PBEsol gives rhombohedral tetraaluminium tricarbide ((0001) in-plane biaxial strain of -1.6%) a lattice parameter along the a axis of 3.285 Å, a unit cell dimension c of 25.11 Å, a theoretical density of 3.056 g/cm^3, a mean nearest-neighbour distance of 1.954 Å, a shortest Al–neighbor distance in the first coordination shell of 1.920 Å and a largest Al–ligand distance in the first coordination shell of 2.185 Å. As measured, unstrained Al4C3 (R-3m) has a = 3.33, c = 24.89 Å (X-ray diffraction). As measured, unstrained Al4C3 (hexagonal, R-3m) has a density of 2.99 g/cm³.
the free ion's multiplets gives Sm2O3 (C2/m) a μ_eff (free f ion, 300 K) of 1.6 μB.
a Pourbaix diagram (r2SCAN+rVV10, with tabulated energies of ions and oxides) gives lead cadmium selenide (PbCdSe2) (No. 62) a largest thermodynamic driving force for aqueous decomposition at pH 13 over the −0.7 to 0.7 V potential window of 0.66 eV/atom.
r2SCAN+D4 predicts that zirconium nitride fluoride (No. 14) has a net magnetization of 0.00 μB/atom.
r²SCAN gives ReMn3C (P4/mmm) a theoretical density of 9.46 g/cm^3, a formation energy with respect to competing phases of 29 meV atom⁻¹, an energy of cohesion of 5.01 eV/atom and a density of states at the Fermi energy of 0.39 per eV per atom.
HSE06 predicts that potassium cobalt oxide (K2CoO3) (No. 12) has a highest magnetic moment on any atom of 2.94 μB, a magnetization of 0.00 T and an energetic preference for ferromagnetism over the lowest-lying alternative ordering of -317 meV per magnetic atom.
r2SCAN+rVV10 with independent particles and HSE06's gap, where absorption reaches 1 per μm predicts that potassium gold chloride (KAuCl3) (No. 87) (remark: by direct transitions alone, 0.07 eV above the indirect gap) has an absorption onset (α = 1 μm⁻¹) of 0.77 eV.
r²SCAN gives TiSiN (I-4m2) a DOS near E_F (about ±0.2 eV) of 0.705 states/eV per atom.
r2SCAN+U predicts that bonshtedtite (sodium iron carbonate phosphate) has a highest magnetic moment on any atom of 3.46 μB, a magnetization of 0.00 T and an energetic preference for ferromagnetism over the lowest-lying alternative ordering of -3 meV per magnetic atom.
rev-vdW-DF2 gives manganese thiophosphate (No. 12) a conduction-band effective mass of 1.84 m_e.
PBEsol, Reuss's bound at 300 K predicts that Mg2Ir5SiB2 (No. 127) has a Reuss lower bound on the bulk modulus at room temperature from GGA-PBEsol of 247.1 GPa.
derived from a Pourbaix diagram (r2SCAN, with tabulated energies of ions and oxides) predicts that PbMo6Se6S2 (No. 2) has a largest thermodynamic driving force for aqueous decomposition at pH 0 over the −0.2 to 0.2 V potential window, normalized per Mo atom of 0.68 eV.
r²SCAN predicts that Pd8Ag2CAs (P4/mmm) has a ΔH_f of -0.11 eV/atom.
r²SCAN gives Sr4NiPdCu2 intermetallic (No. 25) a ΔH_f of -0.17 eV/atom.
WC gives rubidium platinum carbide (Rb2PtC2) (No. 164) a mean atomic volume of 25.5 Å³ per atom. As measured, Rb2PtC2 (P-3m1) has a volume of 26.08 Å³/atom (diffraction).
mBJ predicts that indium monophosphide (+1.2% [111] uniaxial strain) has a directionally averaged hole effective mass (harmonic mean) of 0.246 m_e. Measurements on unstrained InP (F-43m) find a hole mass of 0.56 m_e (300 K).
optB86b-vdW predicts that LuZrO3Cl (No. 129) has a ΔH_f of -3.39 eV/atom.
r²SCAN predicts that LiY2Sn6 intermetallic (No. 65) has a ΔH_f of -0.46 eV/atom.
PBE+D3(BJ) gives an ultrathin sheet of WSSe (No. 160) (5-layer slab) a cleavage energy of 0.70 J/m2.
r²SCAN gives CaAu2Si2 (I4/mmm) a ΔH_f of -0.51 eV/atom.
rev-vdW-DF2 predicts that NaSbI4 (No. 12) has a theoretical density of 4.64 g/cm^3 and a formation energy with respect to competing phases of 22 meV atom⁻¹.
r²SCAN gives La5ThIn2 intermetallic (No. 123) (remark: the magnetic order is undecided) a highest magnetic moment on any atom of 0.10 μB, a magnetization of 0.03 T, an absolute DOS spin polarization at E_F of 0.0 % and an energetic preference for ferromagnetism over the lowest-lying alternative ordering of 0.0 meV per magnetic atom.
r²SCAN predicts that ordered Cs0.2K0.8I (No. 51) has a net magnetization of 0.00 μB/atom.
PBEsol predicts that B2 NiAl (Pm-3m) has a bulk elastic modulus of 173 GPa. In experiments on it, the bulk modulus is 166 GPa.